Simulation summary

KZnSb in P4/nmm by HSE06+D3 → computed band gap 0.00 eV
LaScInN<sub>3</sub> in I4mm, tetragonal by GGA-PBEsol (remark: doubtful: the gap is so narrow that the bands may be inverted) → hole eff. mass (directional harmonic avg.) 0.446 m_0
Al4P3As in P-4m2 by GFN1-xTB (tight binding) → stiffness matrix element C44 46.31 GPa, ν<sub>VRH</sub> 0.282, empirical Vickers hardness estimate 5.355 GPa, longitudinal wave velocity of the polycrystalline aggregate 6.617 km/s, isotropic aggregate V<sub>S</sub> 3.647 km/s, Debye temperature derived from elastic moduli 435.4 K
cesium hexaiodotellurate(IV) (Cs<sub>2</sub>TeI<sub>6</sub>) in Fm-3m, cubic by DFT-LDA → cell volume per atom 41.5 Å3/atom
Nd<sub>3</sub>CNCl<sub>2</sub> in R3m, rhombohedral by r2SCAN+rVV10 → cell volume per atom 22.0 Å3/atom
GaAlSe2 in P-3m1 by r2SCAN+D4 → density 4.23 g/cc, energy relative to the most stable decomposition products 48 meV atom⁻¹
zincblende cadmium(II) telluride in F-43m, cubic by PET-MAD-S 1.6 (machine-learned potential) → cell volume per atom 35.2 Å3/atom; vs observed: volume 34.01 Å³/atom (diffraction)
SnB<sub>3</sub> in R-3m, rhombohedral by r²SCAN → lowest q = 0 optical phonon frequency ν<sub>opt</sub> (minus sign if imaginary) 138.2 cm^-1
AlB2-type TaB2 in P6/mmm by GGA-PBEsol → bulk modulus 320 GPa; vs observed: bulk modulus 336.3 GPa (AlB2-type hexagonal, powder, equation of state from high-pressure X-ray diffraction)
Na<sub>2</sub>SrMnV<sub>2</sub>O<sub>8</sub> in P2<sub>1</sub>/c, monoclinic by r²SCAN → computed band gap 1.60 eV
FeBaBO4 in P63, hexagonal by r2SCAN+U → ΔE<sub>f</sub> -2.53 eV per atom
IrSn2 in Fm-3m, (111) surface, 7.3 Å film by r²SCAN → vacuum work function 4.55 eV
AgInI<sub>4</sub> in P2/m, monoclinic, 2D form, 1 layer thick by PBE+D3(BJ) → energy of cleavage 0.24 J m⁻²
zinc tungsten oxide (ZnWO<sub>4</sub>) in C2/c, monoclinic, 2D form, 2-layer by CHGNet 0.3.0+D3(BJ) (machine-learned potential) → energy of cleavage 0.43 J m⁻²
ThPtP in P-6m2, hexagonal by GGA-PBEsol → ΔE<sub>f</sub> -1.41 eV per atom
Bi<sub>3</sub>Ir<sub>2</sub>I<sub>3</sub> in R32, rhombohedral by rev-vdW-DF2 → computed band gap 0.00 eV
alpha-zirconium in P6<sub>3</sub>/mmc, hexagonal, (0001) in-plane biaxial strain of -1% by r²SCAN → DOS near E<sub>F</sub> (about ±0.2 eV) 0.848 states/eV per atom, average electron speed at the Fermi level 3.386 10⁵ m/s, unscreened plasma energy averaged over polarisation directions 3.989 eV, ħω_p,ab 3.816 eV, Drude plasma energy ħω_p along the c axis 4.314 eV, direction-averaged ρλ 14.66 10⁻¹⁶ Ω m²
antifluorite dilithium oxide, biaxially strained by -3% in the (001) plane, cell otherwise fixed by GGA-PBEsol → ΔE vs. the undeformed cell 10.99 meV atom⁻¹, mean in-plane normal stress in the tension-positive convention -7.806 GPa
Na<sub>2</sub>PtO<sub>2</sub> in Immm, orthorhombic by r²SCAN → minimum directional electron effective mass 0.55 m_0, largest principal value of the conduction-band effective mass tensor 2.65 m_0, electron effective mass for density of states calculations 1.87 m_0, splitting between the lowest and next conduction bands at the conduction band minimum 2.81 eV, minimum energy separation to the next conduction band for states near the CBM 2.17 eV, minimum eigenvalue of the hole effective-mass tensor 1.03 m_0
TaTi<sub>2</sub>C<sub>2</sub>N in P-3m1, trigonal by PET-OMat-S (machine-learned potential) → bulk modulus 265 GPa
Ba2CaMn2Bi2O2 in I4/mmm, double counting: following, kelvin: 600 by PBEsol+DMFT at 600 K, paramagnetic → DMFT band gap in the paramagnetic phase 0.9 eV, maximum persistent local moment μ<sub>loc</sub> (one Cartesian component, paramagnetic DMFT) 4.7 Bohr magnetons, max. local √⟨m_z²⟩ (DMFT) 4.76 Bohr magnetons
ordered In<sub>0.5</sub>Sc<sub>0.5</sub>N in R3m, rhombohedral by GGA-PBE → electron effective mass 0.20 m_0
Pr<sub>5</sub>Si<sub>3</sub>O<sub>12</sub>N in Pm, monoclinic by r²SCAN (remark: 4f levels left out) → computed band gap 3.99 eV
BaPbZr2O6 in R3 by r²SCAN → cell volume per atom 14.8 Å3/atom